With r2SCAN+rVV10, we obtain for TaS₃ (#11) (remark: without LO-TO splitting) a maximum zone-center phonon frequency (no LO-TO splitting) of 397 cm⁻¹.
With DFT (PBEsol), we obtain for Ca4Pt2FeNiN2 (I4/mmm) (+1.6% biaxial strain in the (001) plane, other dimensions held) (remark: without LO-TO splitting) a maximum zone-center phonon frequency (no LO-TO splitting) of 870 cm⁻¹.
Calculations on ZnCd₄S₄Te (#44) with DFT (PBEsol) (remark: without LO-TO splitting) yield a maximum zone-center phonon frequency (no LO-TO splitting) of 284 cm⁻¹.
Calculations on Rb₂PI₅ (#107) with HSE06 hybrid DFT (remark: without LO-TO splitting) yield a maximum zone-center phonon frequency (no LO-TO splitting) of 344 cm⁻¹.
Calculations on Mo₂Al₂VC₅ (#160) with SevenNet-0 (machine-learned potential) (remark: without LO-TO splitting) yield a maximum zone-center phonon frequency (no LO-TO splitting) of 678 cm⁻¹.
With r2SCAN meta-GGA, we obtain for Ga₂ZnSc₃ (#123) (remark: without LO-TO splitting) a maximum zone-center phonon frequency (no LO-TO splitting) of 233 cm⁻¹.
With r2SCAN meta-GGA, we obtain for AlInSr₃O₆ (#167) (remark: without LO-TO splitting) a maximum zone-center phonon frequency (no LO-TO splitting) of 600 cm⁻¹.
In the lab, BaS (Fm-3m) shows a highest zone-centre phonon of 150 cm⁻¹ (infrared reflection TO mode). With r2SCAN+rVV10, we obtain for rock-salt BaS (remark: without LO-TO splitting) a maximum zone-center phonon frequency (no LO-TO splitting) of 152 cm⁻¹.
With PET-OMat-S (machine-learned potential), we obtain for PbCoFeMo (#216) (on the lattice of CrFeCoPb) (remark: without LO-TO splitting) a maximum zone-center phonon frequency (no LO-TO splitting) of 198 cm⁻¹.
Calculations on Ag2ZnAsS4 (I-42m) with PET-OMAD-S (machine-learned potential) (remark: without LO-TO splitting) yield a maximum zone-center phonon frequency (no LO-TO splitting) of 299 cm⁻¹.
Calculations on CsKTiO3 (C2/c) with r2SCAN meta-GGA (remark: without LO-TO splitting) yield a maximum zone-center phonon frequency (no LO-TO splitting) of 784 cm⁻¹.
Calculations on Ag₃Pt₄W (#139) with DFT (PBEsol) (remark: without LO-TO splitting) yield a maximum zone-center phonon frequency (no LO-TO splitting) of 204 cm⁻¹.